The electron affinity is 47 kJ/mol for Rb, 73 kJ/mol for H, 46 kJ/mol for Cs, 23 kJ/mol for Lu, 1.5 kJ/mol for Dy, 11 kJ/mol for Eu, 20 kJ/mol for Gd, 13 kJ/mol for Tb, 119 kJ/mol for Ge and 32 kJ/mol for Ta.